First-principles data

At the r²SCAN+D3(BJ) level, Ca2H2BrI in P4mm shows a formation enthalpy of -1.5 eV atom⁻¹. According to r²SCAN+U+rVV10, MoICl3 in Cc has a shortest Mo–Cl bond length of 2.35 Å and a shortest Mo–I bond length of 2.72 Å. According to AM05, Sr2FeWO6 in Fm-3m has a net spin moment of 0.4 μB/atom. According to r²SCAN+rVV10 with HSE06 band edges, a CdF2(111)/Ba2TiSi2O8(100) junction has a valence band offset Ev(CdF2) − Ev(Ba2TiSi2O8) of -1.09 eV and a conduction band offset Ec(CdF2) − Ec(Ba2TiSi2O8) of -1.73 eV. According to PBEsol, ScNi5 in F-43m (biaxial ε∥ = +0.8%, (111) plane) has an average volume per atom of 12 Å3/atom. In the lab, unstrained ScNi5 (P6/mmm) shows a volume of 12.34 Å³/atom (diffraction). According to HSE06, Rb2LaBiTeS3 in Pm (remark: doubtful) has an effective mass of electrons of 0.33 mₑ. At the r2SCAN level, KMgSbCl6 in P312 shows a lowest zone-center optical phonon frequency (negative if imaginary) of 27.98 cm^-1, a ⟨ε∞⟩ of 2.979, a n∞ (orientational average) of 1.726 and an optical anisotropy Δn (ne − no) of -0.148. At the r2SCAN level, W2Rh9Ga in P4/mmm shows a density of states at the Fermi energy including spin-orbit interaction of 0.55 per eV per atom. According to r²SCAN+rVV10, C2H8Cl3CuN in C2/c has a ΔE_hull of 62 meV atom⁻¹, a cohesion energy of 3.60 eV atom⁻¹ and a density ρ of 2.07 g/cm^3. According to LDA, ordered Cs0.5K0.5Br in Fm-3m has a lowest zone-center optical phonon frequency (negative if imaginary) of 78.29 cm^-1, a ⟨ε∞⟩ of 3.266, a n∞ (orientational average) of 1.807 and an optical anisotropy Δn (ne − no) of 0.000. According to r²SCAN+rVV10, SrNi in R-3m has a number of electrons in occupied 3d states per Ni atom of 9.1 and a band center ε_3d − EF of occupied Ni states of -1.70 eV. According to HSE06, KSb3O4Cl2 in Amm2 has a theoretical energy band gap of 3.0 eV. At the N12 level, ordered Ba0.5Sr0.25Ca0.25Se0.75S0.25 in C2/m (C2/m configuration, 50% heteroatomic pairs) (remark: doubtful: it includes the strain energy of another functional's geometry) shows a ΔE relative to the Pm configuration of 9.536 meV atom⁻¹. According to r2SCAN, Na5IrO6 in C2/m has a shortest Ir–O bond length of 1.90 Å and a shortest Na–O bond length of 2.27 Å. At the r2SCAN level, BaGa in P-1 (remark: metallic, and in good metals electrons carry most of the heat) shows a B/G of 1.80, a longitudinal wave velocity of 2.94 km/s, a transverse speed of sound of 1.66 km/s, an average elastic wave velocity vm of 1.85 km/s, a ΘD of 171 K and an amorphous limit of the lattice thermal conductivity of 0.34 W/(m K). According to PBEsol, Ba2FeBiO6 in Fm-3m (remark: not the ground state; without LO-TO splitting) has a highest optical phonon frequency at Γ of 598 cm^-1. According to MS-B86bl, CsHgInCl6 in P312 has an effective mass of electrons of 0.97 mₑ. At the r2SCAN level, the (10-11) surface of MnAl2Si in P63/mmc (ending in AlSi over Mn and, on the other side, ending in Al over Al) shows a mean surface energy γ of 1.56 J/m² and a mean surface stress (fxx + fyy)/2 (tension positive) of 1.1 N/m. According to r2SCAN, double perovskite Ca2LuNbO6 has a Vzz(Ca) of -2.56 ×10²¹ V/m², a Ca-site field-gradient asymmetry parameter of 0.48, a magnitude of the Ca quadrupole coupling constant of 2.52 MHz, a highest NQR transition frequency for Ca of 0.528 MHz, a Vzz(Lu) of 5.48 ×10²¹ V/m² and a Lu-site field-gradient asymmetry parameter of 0.66. At the r2SCAN level, MgBe2Te3 in Cmc21 shows a formation enthalpy of -0.6 eV atom⁻¹. According to r2SCAN, ScZrB24 in R-3m has an imaginary part of the interband dielectric function at 3 eV of 10 and an imaginary part of the interband dielectric function at 5 eV of 11. At the r²SCAN+SOC level, the (100) surface of Np in P4/nmm (11.4-Å-thick slab) (remark: doubtful: it includes the strain energy of another functional's geometry) shows a surface energy of 2.0 J/m². At the HSE06 level, Zr on Y's site in YZnAsO in P4/nmm (remark: further charges may be stable) shows a (0/+1) level relative to the valence band maximum of 1.35 eV and a (0/+1) level's depth below the conduction band minimum of 0.45 eV. According to r2SCAN, Ba3Ir4Sn4 in I-43m has a bulk elastic modulus of 93 GPa.